Simulation summary

[r²SCAN] WSi3C4 (P3m1): volume = 11.0 A^3/atom
[PET-MAD-S 1.6 (machine-learned potential)] NbP2 (P6/mmm, #191): volume = 14.8 A^3/atom
[r²SCAN] BaLiSn3 (Cmcm, #63): volume = 29.0 A^3/atom
[PBEsol+D3(BJ)] LiAlSi (F-43m): volume = 16.5 A^3/atom [measured: volume 17.38 Å³/atom (diffraction)]